| Crystal | Space group | Case | Theory | Remark | Result | lab value |
|---|---|---|---|---|---|---|
| FeCoSn4 | I422 | (110) surface, ending in half a plane of Sn over Sn and FeCo | r²SCAN | - | Δz of surface Sn (positive away from the slab center) -0.11 angstrom | - |
| Ag4Ca3Si2 | C2/m, #12 | - | r²SCAN | - | ε′(633 nm) -3.9; imaginary permittivity ε″ at 633 nm 21 | - |
| RuTi2Si2 | P4/mbm, #127 | - | r²SCAN | metallic, and in good metals electrons carry most of the heat | B/G 1.72; vl 7.54 km/s; shear-wave speed cs 4.31 km/s; Debye velocity 4.79 km/s; θD 585 K; minimum lattice contribution to the thermal conductivity 1.5 W/(m·K) | - |
| Cd2OSe | I-42d, #122 | selenium self-interstitial (Se_i) | r2SCAN with HSE06 band edges | further charges may be stable | (+4/+2) thermodynamic transition level above the valence band edge 0.02 eV; (+4/+2) thermodynamic transition level below the conduction band edge 0.81 eV; (+2/0) thermodynamic transition level above the valence band edge 0.66 eV; (+2/0) thermodynamic transition level below the conduction band edge 0.17 eV | - |
| AlPt2Ti2Sb(001) slab | I-42d, #122 | 2 Pt termination above Ti2AlSb, from the bulk band edges | r²SCAN | - | surface IP 5.08 eV | - |
| KNaS | P4/nmm, #129 | - | GGA-PBEsol | - | atomic volume 27.2 Å³ per atom | - |
| Al4Zn3Ca | P4/mmm, #123 | - | r²SCAN | - | ρλ along the worst axis 28.3 ×10⁻¹⁶ Ω m² | - |
| BaMo(AsO4)2 | P-3 | - | r2SCAN+U | - | 5p orbital population per Ba atom (occupied states) 6.0; occupied Ba 5p band center relative to the valence band maximum -11.37 eV; 4d orbital population per Mo atom (occupied states) 3.7; occupied Mo 4d band center relative to the valence band maximum -3.53 eV; 4s orbital population per As atom (occupied states) 0.5; occupied As 4s band center relative to the valence band maximum -9.35 eV | - |
| HgS2 | Pa-3 | (100) surface | r²SCAN | - | surface IP 5.08 eV | - |
| NpSc3Cs3S8 | R-3m, #166 | 237Np Mössbauer spectroscopy | r2SCAN+rVV10 | - | δIS (Np, rel. to NpAl2) -6 mm/s | - |
| amorphous In–Ga–Zn–O (14.3 at.% In, 14.3 at.% Ga, 14.3 at.% Zn and 57.1 at.% O) | - | S replacing O, site average, Fermi energy at the valence band edge, μ from orthorhombic solid S8 and O2 molecules | r²SCAN | the same calculation in HSE06 failed its lab check; a learned potential made the glass | formation energy E^f[X^q] at q = +2 1.22 eV; formation energy E^f[X^q] at q = +1 2.38 eV; formation energy E^f[X^q] at q = 0 2.47 eV | - |
| Al2GaBiO6(100) slab | C2/c, #15 | AlO2 termination above O, from the bulk band edges | r²SCAN | - | surface electron affinity 3.69 eV | - |
| Rh6SrSbAs3 | P-6m2, #187 | - | r²SCAN | - | mean ε2 over 800–2500 nm (interband only, no Drude term) 32 | - |
| pectolite (NaCa2Si3O9H) | - | aluminum substituting for silicon (AlSi), Wyck. 2i, x/a = 0.15, y/b = 0.55, z/c = 0.78 | r2SCAN with HSE06 band edges | - | (0/-1) thermodynamic transition level above the valence band edge 1.09 eV; (0/-1) thermodynamic transition level below the conduction band edge 5.67 eV | - |
| TlLiRb2Br5 | Cmc21, #36 | - | r2SCAN+rVV10 | - | magnetic moment 0.00 μB per atom | - |
| Pd3Au | Pmm2, #25 | - | GGA-PBEsol | - | electron-phonon coupling parameter 0.390; mean free path of electrons at 300 K 5.462 nm | - |
| Fe2NbAl | P4/mmm | - | r²SCAN | - | magnetic moment 0.00 μB per atom | - |
| MnCs3Br7 | P4/mbm, #127 | - | HSE06 | - | largest sphere-integrated Mn moment magnitude 3.55 Bohr magnetons | - |
| AgLa3SiSe7 | P63, #173 | selenium on the silicon site (SeSi) | r2SCAN with HSE06 band edges | - | free-to-bound emission linewidth at 300 K (hole capture in charge state -1) 0.41 eV | - |
| ZnPt2Sc | P4/mmm, #123 | - | HSE06 | - | calculated energy gap 0.00 eV | - |
| Au2Ag2Cu3 | C2/m, #12 | - | r²SCAN | - | Fermi-level density of states 0.27 per eV per atom | - |
| WN (0001) on monoclinic HfZrO4 (102) [ferroelectric hafnia (210)] | - | - | r2SCAN+rVV10 | - | minimum distance across the interface d_min 1.97 angstrom; potential step due to the interface dipole 1.40 eV | - |
| Pt2RhV | P4/mmm, #123 | - | r²SCAN | - | ε′(633 nm) 0.84; imaginary permittivity ε″ at 633 nm 46 | - |
| beryllium sulphide (BeS) | P42/mnm, #136 | 300 K | r²SCAN | - | heat-carrier mean free path (median) 99 nm; median speed of heat-carrying phonons 4.3 km/s; median lifetime of heat-carrying phonons 23 ps | - |
| IrRb2Br2F4 | I4/mmm, #139 | - | r²SCAN | - | rubidium electric field gradient (Vzz) 4.15 ×10²¹ V/m²; ηQ(Rb) 0.00; abs(CQ) for Rb 13.4 MHz; highest pure quadrupole resonance frequency of rubidium 6.70 MHz; bromine electric field gradient (Vzz) 44.7 ×10²¹ V/m²; ηQ(Br) 0.00 | - |
| TcMgF6 | P-31c, #163 | - | HSE06 | - | calculated energy gap 4.48 eV | - |
| ZrAg3Cl2F6 | C2/m, #12 | - | r²SCAN | - | magnetic moment 0.08 μB per atom | - |
| RbFe3(SeO4)2(OH)6 | R-3m | - | r2SCAN+U | - | electron effective mass 7.20 mₑ | - |
| Tl2Fe(SO4)2·6H2O Tutton salt | - | - | r2SCAN+U and HSE06 | - | electronic contribution to the dielectric constant 2.54; ionic contribution to the dielectric constant 5.97; refractive index (RI) 1.59; refractive index anisotropy (Δn) 0.022; reflectivity below the band gap 0.052; electronic dipole polarizability 27.7 Å³ per formula unit | refractive index 1.6162 (at 589 nm, greatest principal value), size of the birefringence 0.0233 (monoclinic Tutton's salt, single crystal, at 589 nm) |
| Ta4GeC2S | P-6m2, #187 | - | r²SCAN | - | 2p orbital population per C atom (occupied states) 3.3; carbon 2p band centre (filled states only, Fermi level at zero) -5.51 eV; 3p orbital population per S atom (occupied states) 4.5; sulfur 3p band centre (filled states only, Fermi level at zero) -6.48 eV | - |
| KPaPuS4 | Imma | - | r2SCAN+rVV10 | - | unsigned on-site spin magnetic moment (Pa, w/ SOC) 0.85 Bohr magnetons; unsigned on-site spin magnetic moment (Pu, w/ SOC) 4.58 Bohr magnetons; total spin moment (SOC included) 5.78 μB per formula unit | - |
| chalcopyrite zinc germanium arsenide | I-42d, #122 | external pressure of 2 GPa | r²SCAN | - | atomic volume 21.9 Å³ per atom | ZnGeAs2 (I-42d) at ambient pressure: volume 22.40 Å³/atom (diffraction) |